compound	symmetry	functional	bulk modulus [GPa]	experiment
GaPdMg	I4mm, tetragonal	MACE-MPA-0 (machine-learned potential)	75	-
Zn2HgS3	Fdd2, orthorhombic	r2SCAN	71	-
Zn4Y3Ca	P4/mmm, tetragonal	r2SCAN	58	-
Ni9Rh2Cr	P4/mmm, tetragonal	PBEsol	237	-
AlGaPd	F-43m, cubic	SevenNet-0 (machine-learned potential)	108	-
Au2SrSiS4	I222, orthorhombic	r2SCAN	31	-
TiV2Mo3B4	Amm2	r2SCAN	285	-
cubic SrF2	Fm-3m	LDA	85	bulk modulus = 71.37 GPa (fluorite, 298 K, adiabatic, ultrasonic pulse)
In2Ti2N	R-3m, rhombohedral	r2SCAN	113	-
Ni3Li4O3F4	I4/mmm, tetragonal	r²SCAN+U	125	-
Ta2CuTe4	P21/m, monoclinic	r²SCAN+rVV10	68	-
ordered Mg0.5Zn0.5O	P4/nmm, tetragonal	r2SCAN	179	-
SnZnAg3	P21/m, monoclinic	r2SCAN	82	-
2H-vanadium(IV) selenide	-	r²SCAN+rVV10	42	VSe2 (1T trigonal, P-3m1): bulk modulus = 46.5 GPa (300 K, high-pressure powder x-ray diffraction)
Sn4Au2La3	C2/m, monoclinic	r2SCAN	66	-
Ni5Ba10O17	C2/m, monoclinic	r2SCAN	88	-
tantalum monoarsenide	I41md, tetragonal	r2SCAN	188	-
LaCaSi2	Pmc21, orthorhombic	r2SCAN	64	-
Ni3CdCs4F12	R-3m, rhombohedral	r²SCAN+U	54	-
ordered Mg0.6Zn0.4	Immm, orthorhombic	r2SCAN	52	-
Nb6MnGa	Pm-3	r2SCAN	162	-
MoY2O2	I4/mmm, tetragonal	r2SCAN	82	-
V15BaF48	P-1, triclinic	r²SCAN+U	29	-
C10H10BaO8S2	C2/c, monoclinic	r²SCAN+rVV10	28	-
ErCu2ScTe4	P2/m	r²SCAN+rVV10	51	-
barium pyroselenite	C2/c, monoclinic	rVV10	32	-
Mn2Ti7	C2/m, monoclinic	r2SCAN	137	-
NpCuCsS3	Cmcm, orthorhombic	r²SCAN+rVV10	39	-
CuAu-ordered CuInS2	P-4m2	r2SCAN	74	CuInS2 (chalcopyrite, I-42d): bulk modulus = 71.1 GPa
Mg3In2S6	C2/m	r2SCAN	62	-
Ta2CSb2	P-3m1, trigonal	r2SCAN	52	-
CoMgGe2	Cmcm, orthorhombic	r2SCAN	105	-